First-principles data

barium aluminum pentafluoride (BaAlF₅) (space group No. 15) was studied in r²SCAN, where its electron effective mass at 18° from [101̄] equals 0.76 mₑ, its electron effective mass at 18° from [101] equals 0.99 mₑ and its effective electron mass in the b direction equals 1.1 mₑ.

Tm₃PrS₆ (space group No. 11) was studied in r²SCAN, where its average longitudinal optical (LO) phonon energy equals 38 meV.

L11 PdAg (space group R-3m) was studied in r²SCAN, where its 400–700 nm absorption cross section per volume of a sphere in water in the small-particle limit equals 21 μm²/μm³ and its 700–1350 nm absorption cross section per volume of a sphere in water in the small-particle limit equals 5.6 μm²/μm³.

CsTi₃O₁₉P₅ (space group No. 8) was studied in r²SCAN, where its largest component of the Pockels tensor equals 4.96 pm/V, its largest product of the cubed refractive index and the Pockels coefficient equals 28.4 pm/V and its highest n³r normalized by the relative permittivity in the field direction equals 2.88 pm/V.

Cr₃Te₄ (space group No. 221) was studied in r²SCAN, where its maximum local magnetic moment equals 3.64 μ_B, its saturation magnetisation μ_0M_s equals 0.66 T, its magnitude of the spin polarisation P at the Fermi energy equals 96 % and its energy of the lowest non-ferromagnetic order relative to the ferromagnetic state equals 81 meV per magnetic atom. In the lab, Cr3Te4 (monoclinic, C2/m) shows an ordered moment of 2.68 μB (single crystal, for Cr, 3 K, field-dependent magnetization M(H)) and a saturation moment per atom of 0.986 μB.

zirconium(IV) selenide (ZrSe₂) (space group No. 164) (temperature: 600, bands: hse06, carriers: electrons, doping: 19) was studied in phonons at Γ and the response to a field (r²SCAN+rVV10), where its AMSET input static dielectric constant ε_0 equals 40.2 and its effective POP energy equals 30 meV.

HgKRbSe (space group No. 216) was studied in r²SCAN+rVV10, where its theoretical smallest direct band-gap energy E_g,dir equals 2.34 eV and its bandgap calculated with spin–orbit coupling (SOC) equals 2.04 eV.

ordered Sc₀.₅Al₀.₅N (space group No. 123) ((001) in-plane biaxial strain of +1.2%) was studied in r²SCAN, where its atomic volume equals 10.2 Å³/atom.

A self-localized electron in strontium yttrium tantalate (Sr₂YTaO₆) (space group No. 14) was studied in r²SCAN, where its self-trapping energy equals 0.22 eV, its level depth from the CBM (E_CBM − E) equals 1.08 eV and its lattice distortion energy equals 0.86 eV.

TiNaCsO₃ (space group No. 63) (temp. 300 K) was studied in r²SCAN, where its median mean free path (MFP) of heat-conducting phonons equals 13 nm, its κ-weighted median phonon speed equals 2.7 km/s and its median lifetime of heat-carrying phonons equals 6.6 ps.

Sn₃Mg₆La₂ (space group No. 189) was studied in r²SCAN, where its CIELAB lightness equals 80, its a* equals 7, its CIE 1976 b* coordinate equals -3 and its C* equals 7.

The 121Sb Mössbauer spectrum of Ho₂Sb₅ (space group No. 11) was studied in r²SCAN+rVV10, where its average isomer shift relative to InSb equals -0.89 mm/s.

Within r²SCAN+rVV10, C9H8Br2O3 (space group P21) is found to have a second-order elastic constant C46 of -2.0 GPa.

CuLuO₃ (space group No. 221) (at the lattice parameters of LaCuO₃) was studied in SevenNet-0 (machine-learned potential), where its incompressibility equals 133 GPa.

Within rev-vdW-DF2, Ta2Al2O2BrCl7 (space group P1) is found to have an atomic volume of 22.7 Å³/atom.

Within r²SCAN, Al₃NiZr (space group No. 62) is found to have an unscreened intraband plasma energy of 3.14 eV, a lowest bare plasma energy over all polarisations of 2.17 eV, a lowest plasmon energy of 16.65 eV, a solar absorptance at zero transmittance of 46 %, a fraction of daylight transmitted by a 10-nm-thick film of 22 % and a hyperbolic bandwidth of 0.00 eV.